hybrid DFT (HSE06) predicts that La2 Mo1 N4 [#14] has a calculated band gap E_g of 2.8 eV.

hybrid DFT (HSE06) gives F6 N1 O1 Ru1 Sc1 [#44] a calculated band gap E_g of 4.1 eV.

hybrid DFT (HSE06) predicts that Nd3AsTe3 [R3c] (remark: 4f levels left out) has a calculated band gap E_g of 1.2 eV.

GW (G₀W₀@PBE) gives wurtzite magnesium sulfide [#186] (started as wurtzite) a calculated band gap E_g of 4.9 eV.

r2SCAN+U gives Cu1 Ga1 O4 Pd1 [#74] a calculated band gap E_g of 0.4 eV.

hybrid DFT (HSE06) predicts that Cs2 Ge1 Li2 S4 [#2] has a calculated band gap E_g of 3.7 eV.

hybrid DFT (HSE06) predicts that the (101) facet of Al1 Hf4 Ni1 [#124] (4.1 Å film) has a calculated band gap E_g of 0.0 eV.

DFT (r2SCAN) predicts that Sc5HfIn6 [Immm] has a calculated band gap E_g of 0.0 eV.

DFT (r2SCAN) predicts that ordered Mg0.5Cd0.5BeS2 [#4] has a calculated band gap E_g of 3.7 eV.

hybrid DFT (HSE06) gives K2 O3 Re1 [#193] a calculated band gap E_g of 3.3 eV.

DFT (r2SCAN) gives As2 Au1 In1 [#12] a calculated band gap E_g of 0.0 eV.

hybrid DFT (HSE06) gives the (10-10) surface of CoIn6Bi2 [P-62m] (20.7 Å film) a calculated band gap E_g of 0.0 eV.

hybrid DFT (HSE06) predicts that Ca1 Cd1 [#227] has a calculated band gap E_g of 0.0 eV.

DFT (r2SCAN) predicts that Be4 Li1 N8 V3 [#81] has a calculated band gap E_g of 1.5 eV.

hybrid DFT (HSE06) predicts that chalcopyrite silver indium telluride has a calculated band gap E_g of 1.0 eV. Experimentally, it has a band gap of 0.93 eV.

hybrid DFT (HSE06) gives ordered K0.5Na0.5MnF3 [#8] a calculated band gap E_g of 5.0 eV.

DFT (r2SCAN) gives Co1 In2 Pd1 [#123] a calculated band gap E_g of 0.0 eV.

DD-RSH-CAM gives Cu1 P1 S3 [#136] (at 6 GPa) a calculated band gap E_g of 2.3 eV. Measurements on Cu1 P1 S3 (P42/mnm) at ambient pressure find a band gap of 2.2 eV (298 K, UV-vis diffuse reflectance).

GW (G₀W₀@r2SCAN) predicts that Se2 Sn1 Sr1 [#8] has a calculated band gap E_g of 0.9 eV.

DFT-PBEsol gives ordered Cs0.5Rb2.5AuBr2 [#12] a calculated band gap E_g of 3.2 eV.

HSE06, corrected for spin-orbit coupling predicts that orthorhombic iodine has a calculated band gap E_g of 1.8 eV. Measurements on it find a band gap of 1.35 eV (electrical and photoconductivity measurements).

HSE06+D3 gives ZnIn2Se4 [R3m] (+1% biaxial strain in the (0001) plane) a calculated band gap E_g of 0.8 eV. In the lab, unstrained ZnIn2Se4 (defect chalcopyrite, I-4) shows a band gap of 1.82 eV (298 K).

hybrid DFT (HSE06) gives Mn1 Rh1 [#221] a calculated band gap E_g of 0.0 eV.

hybrid DFT (HSE06) gives the (100) facet of Cs1 Na1 Po1 [#129] (13.4 Å film) a calculated band gap E_g of 1.9 eV.